SnGeClF3 (space group P213, no. 198) by r²SCAN+rVV10 -> volume per atom 18.0 Å3/atom
monoclinic scandium oxyfluoride by MS0 -> volume per atom 11.7 Å3/atom [experimental value: volume = 11.46 Å³/atom (diffraction)]
Mg3Co2Ga (space group P4/mmm, no. 123) by SevenNet-l3i5 (machine-learned potential) -> volume per atom 16.2 Å3/atom
Ir2HfSi (space group Cmcm) by r²SCAN -> volume per atom 15.3 Å3/atom
VO(H2PO4)2 (space group P4/ncc) by r²SCAN+U -> volume per atom 9.9 Å3/atom [experimental value: volume = 10.01 Å³/atom (293 K, diffraction)]
NiRhZn3 (space group Cmcm, no. 63) by r²SCAN -> volume per atom 12.8 Å3/atom
TiRhPdCu (space group Pmmm) by PET-OMat-S (machine-learned potential) -> volume per atom 14.0 Å3/atom
In2AlGaS6 (space group P1, no. 1) by r²SCAN -> volume per atom 24.2 Å3/atom
GaSbSe3 (space group Cc) by PBEsol -> volume per atom 26.7 Å3/atom
Ag4Zn7Al (space group Cm, no. 8) by r²SCAN -> volume per atom 15.6 Å3/atom
YCo3B2 (space group P6/mmm, no. 191) by r²SCAN -> volume per atom 10.8 Å3/atom [experimental value: volume = 11.01 Å³/atom (diffraction)]
BaSr3Ni4Si4 (space group I4mm, no. 107), pressure: 1 GPa by r²SCAN+SOC -> volume per atom 23.6 Å3/atom
HfPdCu (space group I4mm) by PBEsol -> volume per atom 15.6 Å3/atom
W3Si2O13 (space group P31m, no. 157) by r²SCAN+U -> volume per atom 14.3 Å3/atom
CuZn2AlTe4 (space group I-42m, no. 121) by r²SCAN -> volume per atom 28.0 Å3/atom
magnesium thiogallate (space group C2/c, no. 15) by PBE+D3 -> volume per atom 20.6 Å3/atom [experimental value: volume = 20.81 Å³/atom (diffraction)]
YGaO3 (space group Pm-3m, no. 221) by MACE-MPA-0 (machine-learned potential) -> volume per atom 11.3 Å3/atom
Pd6PtCu5 (space group Cmmm, no. 65) by r²SCAN -> volume per atom 13.6 Å3/atom
SrCa3Zn2 (space group P4mm, no. 99) by PBEsol -> volume per atom 30.5 Å3/atom
C4H10BClN2O (space group P-1, no. 2) by r²SCAN+rVV10 -> volume per atom 9.5 Å3/atom [experimental value: volume = 10.04 Å³/atom (173 K, diffraction)]
CdAt2 (space group P-3m1) by rev-vdW-DF2 -> volume per atom 40.4 Å3/atom
Ba2HfOS3 (space group Immm, no. 71) by r²SCAN -> volume per atom 24.2 Å3/atom
antiperovskite Mg3NAs (space group Pm-3m), at 10 GPa by LAK -> volume per atom 13.6 Å3/atom
CsLiMnSe2 (space group I-4m2, no. 119) by r²SCAN+rVV10 -> volume per atom 26.3 Å3/atom
Eu2VF8 (space group P-1, no. 2) by r²SCAN+U -> volume per atom 14.4 Å3/atom
TiTa2V2B6 (space group Cmmm) by r²SCAN -> volume per atom 9.7 Å3/atom
Ca3Cu8O11 (space group Pmmn) by r²SCAN+U+rVV10 -> volume per atom 11.2 Å3/atom
Ru5Ge (space group Cmmm, no. 65) by PET-OMat-S (machine-learned potential) -> volume per atom 14.1 Å3/atom
SrLa3Cr4O12 (space group Cm, no. 8) by r²SCAN+U -> volume per atom 11.6 Å3/atom
Li2IrGa (space group F-43m, no. 216) by r²SCAN -> volume per atom 13.1 Å3/atom [experimental value: Li2IrGa (Fm-3m): volume = 13.77 Å³/atom (diffraction)]
strontium orthostannate (space group Pbam, no. 55) by rigid-ion Morse (force field) -> volume per atom 15.1 Å3/atom
Si4GeSn3 (space group P2, no. 3) by SOGGA -> volume per atom 25.0 Å3/atom